Computed values

C14H13N3O4S2 in P-1
functional: r2SCAN+rVV10
energy above the hull (EAH): 244 meV per atom
atomisation energy per atom: 4.94 eV/atom
calculated density: 1.67 g/cc

bixbyite In2O3 in Ia-3, complex of a titanium atom occupying an indium lattice site and an indium vacancy (TiIn–VIn)
functional: PBE0
remark: the host may rearrange around Ti_In–v_In(+1)
trap level E_t − E_v (+1/-2): 2.14 eV

Ni2MnTe3 in P21/m
functional: r2SCAN+rVV10
density of states at the Fermi level: 0.62 per eV per atom

UP2S6 in P42/m, at 600 K
functional: r2SCAN+rVV10
lattice contribution to the thermal conductivity parallel to a: 0.99 W/(m K)
lattice contribution to the b-axis thermal conductivity: 0.99 W/(m K)
κ_ph ∥ c: 1.3 W/(m K)

Rb2SiBr6 in Fm-3m
functional: r2SCAN+rVV10
mean net atomic charge of Rb from Bader analysis: 0.86 e
mean net atomic charge of Si from Bader analysis: 2.36 e
mean net atomic charge of Br from Bader analysis: -0.68 e

CdZn2O3 in I-4m2, on the lattice of MgZn2O3
functional: GW (G₀W₀@PBE)
calculated energy band gap: 1.0 eV

C26H20B2Cl2N4O4 in P-1
functional: r2SCAN+rVV10
elastic modulus c24: 0.3 GPa
elastic modulus c25: -2.6 GPa
elastic modulus c26: 0.1 GPa
elastic modulus c34: -0.2 GPa
elastic modulus c35: 10.2 GPa
elastic modulus c36: -0.5 GPa

KRhO2 in R3m
functional: r2SCAN
calculated density: 5.653 g/cc
mean NN distance: 2.215 Å
a-axis lattice constant: 3.176 Å
lattice parameter c: 17.55 Å
avg. NN distance at the K site (7 neighbors): 2.714 Å

MgS in P63/m
functional: r2SCAN+rVV10
abs(C_Q) for S: 2.09 MHz
highest NQR transition frequency for S: 1.08 MHz

CeMoO4Cl in Pc
functional: HSE06
a-axis lattice constant: 9.596 Å
lattice parameter b: 5.874 Å
lattice parameter c: 7.893 Å
unit-cell angle β: 90.06 °

Cu2ZnO4 in P2/c
functional: r2SCAN
magnetic moment: 0.0 Bohr magnetons per atom

MgAg4Al2 in I4/mmm
functional: r2SCAN
interband contribution to ε_2 at 0.5 eV: 49
interband contribution to ε_2 at 0.75 eV: 33
interband contribution to ε_2 at 1 eV: 23
interband contribution to ε_2 at 1.25 eV: 18
interband contribution to ε_2 at 1.5 eV: 20
interband contribution to ε_2 at 2 eV: 24

LuFeGa5 in P4/mmm
functional: PBEsol+DMFT
largest screened d-shell local moment in the paramagnetic phase: 0.323 μB
largest instantaneous d-shell magnetic moment: 1.726 μB
QP mass enhancement: 1.278

Sr5Mg18Si13 in P-62m
functional: r2SCAN
shear modulus: 42.2 GPa
Young modulus: 101 GPa
lateral contraction ratio ν: 0.20
calculated density: 2.62 g/cc
bulk modulus of elasticity: 55.7 GPa
universal elastic anisotropy index: 0.08

RhPt8Ga6 in R-3
functional: r2SCAN
EFG tensor eigenvalue V_zz for Rh: -2.06 ×10²¹ V/m²
EFG asymmetry parameter η at the Rh site: 0.00
EFG tensor eigenvalue V_zz for Ga: 2.06 ×10²¹ V/m²
EFG asymmetry parameter η at the Ga site: 0.34
abs(C_Q) for Ga: 8.52 MHz
highest NQR transition frequency for Ga: 4.34 MHz

CsTl2Bi in Pmmn
functional: r2SCAN+rVV10
perceptual lightness L*: 75
redness (a*): -2
b*: -5
C* value in CIELAB color space: 5

inverse Heusler Fe2CoGa
functional: r2SCAN
shear modulus: 58.1 GPa
Young modulus: 157 GPa
lateral contraction ratio ν: 0.35
calculated density: 8.49 g/cc
bulk modulus of elasticity: 173 GPa
universal elastic anisotropy index: 7.3

Y4Rh5In in P4/mmm
functional: r2SCAN
EFG tensor eigenvalue V_zz for In: -5.07 ×10²¹ V/m²
EFG asymmetry parameter η at the In site: 0.00
abs(C_Q) for In: 94.7 MHz
highest NQR transition frequency for In: 15.8 MHz

(0 1 0) ordered LaAs0.25P0.75 surface in Cmmm, La2AsP-terminated, with La2P2 beneath
functional: r2SCAN+rVV10
electron work function: 3.9 eV

RbYbInSe3 in Cmcm
functional: r2SCAN+rVV10
magnetization: 0.008 T
spin polarization of the density of states at the Fermi level: -83 %

Cs3Pb2I5Br2 in I4/mmm
functional: r2SCAN+rVV10
Pb–Br nearest-neighbor distance: 2.91 Å
Pb–I nearest-neighbor distance: 3.14 Å
Cs–Br nearest-neighbor distance: 3.50 Å
Cs–I nearest-neighbor distance: 4.00 Å

Rb2MnHgCl6 in Fm-3m
functional: PBEsol+DMFT
remark: not the ground state
largest screened d-shell local moment in the paramagnetic phase: 4.818 μB
largest instantaneous d-shell magnetic moment: 4.837 μB

SnO in Pmn21
functional: r2SCAN+rVV10
volume per atom: 19 Å³/atom
observed: SnO (P4/nmm): volume = 17.46 Å³/atom (diffraction)

RbV3O8 in P21/m
functional: r2SCAN
elastic modulus c11: 94.3 GPa
elastic modulus c12: 33.5 GPa
elastic modulus c13: 10.7 GPa
elastic modulus c22: 73.0 GPa
elastic modulus c23: 4.9 GPa
elastic modulus c33: 53.7 GPa